Formula & Space group & Case & Functional & Remark & Result & measured \\
\hline
C6H14N8O4S2 & #15 & - & r²SCAN+rVV10 & - & electron mass (at 3° from c) 3.4 m_e; electron mass (along b) 7.0 m_e; electron mass (at 3° from the normal to the bc plane) 18 m_e & - \\
La1 Lu1 Mg1 O6 Si1 & #146 & - & WC & - & formation energy -3.28 eV per atom & - \\
Ti(10-11) on a Ba3P4(110) substrate & - & - & r²SCAN+rVV10 & - & shortest distance across 2.36 Å; interface dipole 1.43 eV & - \\
Sb(0001) on a cubic La2O3(110) substrate & - & - & r²SCAN+rVV10 & - & shortest distance across 1.98 Å; interface dipole 1.84 eV & - \\
Hf1 Ni7 & #187 & - & PBEsol+DMFT & - & largest lasting moment of a d shell in the paramagnet 0.280 μB; largest instantaneous moment of a d shell 1.048 μB; mass enhancement of the quasiparticles 1.796 & - \\
Ag1 Cu2 Pt9 & #123 & - & r2SCAN & - & unscreened plasma energy of free electrons 5.99 eV; least unscreened plasma energy over polarisations 5.87 eV; plasmonic quality −ε1/ε2 at 633 nm 0.85; sunlight absorbed by an opaque piece 22 %; daylight through a 10 nm film 19 %; width of hyperbolic range 0.00 eV & - \\
B1 Ba1 Bi1 S4 & #11 & - & r2SCAN & - & quadrupole coupling size (Bi) 257 MHz; highest NQR line (Bi) 42.5 MHz; field gradient Vzz (B) 0.29 ×10²¹ V/m²; field gradient's asymmetry (B) 0.82; quadrupole coupling size (B) 0.280 MHz; highest NQR line (B) 0.155 MHz & - \\
Bi6O8F & R-3 & - & r2SCAN & - & resistivity times mean free path along worst axis 37.7 ×10⁻¹⁶ Ω m² & - \\
Na2MgAlF7 weberite & - & - & r2SCAN & - & electron effective mass 0.58 electron masses & - \\
CaSnO3 & Imma & - & HSE06 & doubtful: it includes the strain energy of another functional's geometry & formation energy -2.31 eV per atom & - \\
orthorhombic Ca2Ge(100) slab & - & terminated by Ca over Ca and 2 Ge, from the bulk band edges & HSE06 & - & surface electron affinity 1.70 eV & - \\
AgAlSe2 & P-4m2 & - & evGW0@PBEsol & - & theoretical band gap 1.75 eV & AgAlSe2 (I-42d): band gap 2.7 eV (powder, diffuse reflectance) \\